Computed values

[r²SCAN] cubic O8Pa3Yb [Pm-3m]: local magnetic moment on Yb = -0.33 μ_B, local magnetic moment on Pa = 0.34 μ_B
[r2SCAN with HSE06 band edges] MoO3 [P63/m], N on O's site, site 6h at 0.5 0.42 0.25, in equilibrium with the phases into which the crystal would decompose: formation energy with the Fermi level at midgap = 5.31 eV
[r²SCAN] K3TaF8 [P63mc] (remark: without LO-TO splitting): maximum zone-center phonon frequency (no LO-TO splitting) = 635 cm⁻¹
[SevenNet-0 (machine-learned potential)] monoclinic CdCs2F6Rb [C2/m]: heat of formation = -2.34 eV/atom
[r2SCAN+rVV10] rhombohedral Cs2Se8SrU3 [R3m]: hole effective mass in the ab plane = 6.5 m_0
[r²SCAN] orthorhombic Fe3Ge3Ti2V [Pnma] (remark: the magnetic order is undecided): magnetic moment = 0.00 Bohr magnetons per atom
[r²SCAN] orthorhombic Cs2O4PRb [Imm2]: electron density-of-states effective mass = 0.54 m_0, effective DOS N_c (T = 300 K) = 1e+19 cm⁻³, energy separation to the next conduction band = 1.19 eV, hole effective mass m_h* = 8.6 m_0, m_h* (DOS) = 9.1 m_0, effective valence band density of states (300 K) = 6.8e+20 cm⁻³
[TPSS] rhombohedral vanadium(III) borate [R-3] (remark: not the ground state; doubtful): m_h* (harmonic average over directions) = 3.573 m_0
[r2SCAN+rVV10] monoclinic AgAuBaSe4Sn [C2], absolute temperature 300 K: median velocity of phonons carrying heat along the best-conducting direction = 1.1 km/s, median phonon scattering time for heat-carrying modes in the direction of best heat conduction = 12 ps
[HSE06] cubic OPbTi3 [Pm-3m]: cell volume per atom = 15.5 Å3/atom
[r²SCAN] Y2Ni3ZnSn4 [P-4m2]: perceptual lightness L* = 74, CIE 1976 a* coordinate = 1, CIELAB b* = 2, chroma C* = 2
[r2SCAN+rVV10] trigonal NbSe3Te3Ti2 [P3m1], in the unit cell of Hf2NbSe3Te3: mean nearest-neighbour distance = 2.694 Å, Ti-site bond length averaged over the 6 nearest neighbours = 2.689 Å
[r²SCAN] monoclinic Mg4PtSn [C2/c]: resistivity × MFP, worst axis = 28.3 ×10⁻¹⁶ Ω m²
[r²SCAN] cubic perovskite NdAlO3 [Pm-3m]: ⟨V_Bader⟩(Nd) = 15.2 Å3, ⟨V_Bader⟩(Al) = 3.0 Å3, ⟨V_Bader⟩(O) = 11.5 Å3
[r2SCAN+U] orthorhombic FeGaMnO4 [Imma]: energy relative to competing phases = 47 meV per atom
[r2SCAN+rVV10] Li3Al2SbTe2Br2 [I-4m2]: compression modulus = 30 GPa
[PBEsol] rhombohedral copper metastannate [R-3]: D(E) averaged from about 0.4 eV below to about 0.4 eV above E_F = 0.483 states/eV per atom, electron spin polarization in an energy window around E_F = -81.84 %, maximum atom-resolved spin moment = 0.614 μ_B
[r²SCAN] monoclinic CaPdZn [C2/m]: interband part of Im ε(ω) at a photon energy of 3 eV = 6.9, interband part of Im ε(ω) at a photon energy of 5 eV = 3.8
[G0W0+BSE] rhombohedral AlO6ScZn3 [R3m]: binding energy of the lowest zero-momentum exciton = 0.554 eV, photon energy of the first optically allowed exciton resonance = 3.593 eV, refractive index at λ = 589 nm from the Bethe–Salpeter equation = 1.925
[HSE06] tetragonal BiTeU [P4/nmm]: magnetic moment = 0.94 Bohr magnetons per atom [measured: saturation moment per atom = 0.7333 μB (single crystal, along c, 2 K, VSM magnetisation against field)]
[r²SCAN] hexagonal Al3CoNiPdZr3 [P-6]: elastic constant C11 = 229 GPa, elastic constant C12 = 79.8 GPa, elastic constant C13 = 127 GPa, elastic constant C33 = 178 GPa, elastic constant C44 = 94.2 GPa
[r2SCAN+rVV10] monoclinic F2I2O6Sn [P21] (remark: without LO-TO splitting): maximum zone-center phonon frequency (no LO-TO splitting) = 841 cm⁻¹
[HISS] U3Si2C2 [I4/mmm] (remark: doubtful: it relaxed to a cell whose proportions differ from the given one's by over 8%): theoretical band-gap energy = 0.00 eV
[r²SCAN] orthorhombic Mg6PdPt5 [Cmmm]: ⟨V_Bader⟩(Mg) = 5.2 Å3, ⟨V_Bader⟩(Pd) = 23.0 Å3, ⟨V_Bader⟩(Pt) = 26.4 Å3
[r²SCAN] monoclinic Ba2Ir2Sn3Zn [Cm]: real relative permittivity (n² − k²) at 633 nm = -1.0, dielectric loss factor ε″ at 633 nm wavelength = 11
[r²SCAN] monoclinic CuO8S2Zn [C2/m]: elastic constant C11 = 132 GPa, elastic constant C12 = 57.4 GPa, elastic constant C13 = 30.3 GPa, elastic constant C22 = 189 GPa, elastic constant C23 = 59.1 GPa, elastic constant C33 = 97.2 GPa
[PBEsol] rhombohedral Cl6InNa2Rh [R3]: heat of formation = -1.12 eV/atom
[r2SCAN shifted to the HSE06 gap] monoclinic EuF7K3 [Cm]: theoretical blueshift of the absorption onset from the bandgap = 0.10 eV, E_onset (direct absorption, α = 10/μm) = 1.59 eV, ideal solar cell efficiency for a 0.5 μm thick absorber with direct absorption only = 29.1 %
[HSE06] double perovskite O6SbSmSr2, Mg incorporated on the Sm sublattice (remark: 4f levels left out): (+1/0) defect level above the top of the valence band = 0.65 eV, (+1/0) defect level below the bottom of the conduction band = 4.98 eV, (0/-1) defect level above the top of the valence band = 0.70 eV, (0/-1) defect level below the bottom of the conduction band = 4.93 eV
[r²SCAN] cubic calcium boride [Pm-3m]: elastic constant C11 = 454 GPa, elastic constant C12 = 6.0 GPa, elastic constant C44 = 46.1 GPa
[mTASK] cubic ordered Ba0.25Ca0.75Te [Pm-3m]: theoretical lowest direct bandgap = 3.110 eV
[r²SCAN] HgZn2BeTe4 [I-42m]: heat of formation = -0.44 eV/atom